crystal & symmetry & system & lab value & functional & remark & result \\
\hline
monoclinic LuSbSe3 & #15 & - & - & r2SCAN+rVV10 & - & shear modulus 17 GPa; Young modulus 41 GPa \\
tetragonal ordered ZnTe0.5Se0.5 & #115 & - & - & r2SCAN+rVV10 & - & specific heat (300 K) 0.285 J/g·K \\
tetragonal La2SrSe4 & #122 & - & - & r2SCAN's bands fitted to HSE06's (with spin-orbit coupling) & - & Eg used (HSE06+SOC) 2.48 eV \\
AlS & P63/mmc & - & - & HSE06+D3 & - & calculated bandgap energy 2.47 eV \\
CaPdSi & P21/c & dilute C solute on Si's site & - & r²SCAN & with a chemical potential of -0.62 eV for the replaced atom & solution enthalpy referenced to the pure solute element 2.54 eV \\
tetragonal ordered In0.2Al0.8N & #82 & - & In0.2Al0.8N (alloy, P63mc): band gap 4.44 eV (film, in the basal plane, 300 K, spectroscopic ellipsometry) & DFT-LDA & - & calculated minimum direct band gap 2.982 eV \\
Pt2AuTe3 & P-3m1 & - & - & r²SCAN & - & Re εr at 633 nm wavelength -4.2; absorptive part ε2 of the complex permittivity for 633 nm light 33 \\
rhombohedral SnIn2AgAu2 & #160 & under biaxial strain of -1.2% in the (0001) plane & - & PET-MAD-S 1.6 (machine-learned potential) & - & mean atomic volume 22.8 Å^3/atom \\